DFT results

crystal  space group  theory  result  experimental value
trigonal KPbBiCl$_6$  P$\bar{3}$1c, trigonal  r2SCAN+rVV10  conduction-band effective mass parallel to the ab plane 0.68 m_e; c-axis electron effective mass 2.0 m_e  -
trigonal ordered K$_{1.5}$Li$_{0.5}$CrO$_4$  P$\bar{3}$m1, trigonal  r²SCAN  conduction-band effective mass parallel to the ab plane 8.1 m_e; c-axis electron effective mass 11 m_e  -
monoclinic Pb$_2$(SO$_4$)F$_2$  C2/c, monoclinic  r²SCAN  m$_e$* (7° from [100]) 0.85 m_e; m$_e$*[010] 1.0 m_e; effective mass of electrons at an angle of 7° to the normal of the ab plane 1.4 m_e  -
pure-silica chabazite (SiO$_2$)  -  r²SCAN  conduction-band effective mass parallel to the ab plane 0.71 m_e; c-axis electron effective mass 0.72 m_e  SiO2 (amorphous): electron mass = 0.5 m_e (film, tunnelling effective mass, thermally grown thin oxide, Fowler-Nordheim tunnelling)
tetragonal SrTiO$_3$  P4mm, tetragonal  r²SCAN  conduction-band effective mass parallel to the ab plane 0.47 m_e; c-axis electron effective mass 5.6 m_e  SrTiO3 (Pm-3m): electron mass = 1.8 mₑ (roughly, a density-of-states mass, at light doping, below 9 K, from the electronic specific heat, on Nb-doped single crystals), electron mass = 1.5 mₑ (a cyclotron mass, at a low temperature, by quantum oscillations, on electron-doped single crystals)
rhombohedral Sr$_2$BN$_2$Br  R$\bar{3}$m, rhombohedral  r²SCAN  conduction-band effective mass parallel to the ab plane 0.38 m_e; c-axis electron effective mass 0.46 m_e  -
orthorhombic CaMg$_2$Se$_3$  Immm, orthorhombic  r²SCAN  effective electron mass in the a direction 0.40 m_e; m$_e$*[010] 0.52 m_e; c-axis electron effective mass 0.53 m_e  -
CaTaNbO6  P-31c  r²SCAN  conduction-band effective mass parallel to the ab plane 4.7 m_e; c-axis electron effective mass 8.6 m_e  -
orthorhombic TlMgAsO$_4$·6H$_2$O  Pmn2$_1$, orthorhombic  r2SCAN+rVV10  effective electron mass in the a direction 0.95 m_e; c-axis electron effective mass 1.6 m_e; m$_e$*[010] 1.7 m_e  -
monoclinic CsCoCrF$_6$  C2/m, monoclinic  r2SCAN+U  c-axis electron effective mass 0.82 m_e  -
NH4V(NH3)O(PO4)  P21  r2SCAN+U+rVV10  m$_e$*[010] 20 m_e; m$_e$* (4° from [100]) 39 m_e  -
triclinic C$_6$H$_{20}$Br$_2$N$_2$O$_2$  P$\bar{1}$, triclinic  r2SCAN+rVV10  effective mass of electrons at an angle of 3° to [10$\bar{1}$] 0.64 m_e; electron effective mass at 13° from the b axis 0.83 m_e; effective mass of electrons at an angle of 17° to [1$\bar{1}$1] 2.5 m_e  -
monoclinic Cs$_2$Cu(SeO$_3$)$_2$  C2/m, monoclinic  r²SCAN  m$_e$*[010] 6.3 m_e; out-of-plane (⊥ ab) electron effective mass m* 38 m_e  -
triclinic BaSrLaBiO$_6$  P$\bar{1}$, triclinic  r²SCAN  effective mass of electrons at an angle of 10° to the normal of the ab plane 0.54 m_e; effective mass of electrons at an angle of 11° to [110] 0.62 m_e; effective mass of electrons at an angle of 15° to [1$\bar{1}$0] 0.68 m_e  -
hexagonal ordered BaAgSb$_{0.5}$P$_{0.5}$  P$\bar{6}$m2, hexagonal  r2SCAN+rVV10  conduction-band effective mass parallel to the ab plane 0.25 m_e; c-axis electron effective mass 1.2 m_e  -
monoclinic K2ThBr8  C2/m  r2SCAN+rVV10  m$_e$* (11° from [100]) 6.8 m_e; effective mass of electrons at an angle of 11° to the normal of the ab plane 27 m_e  -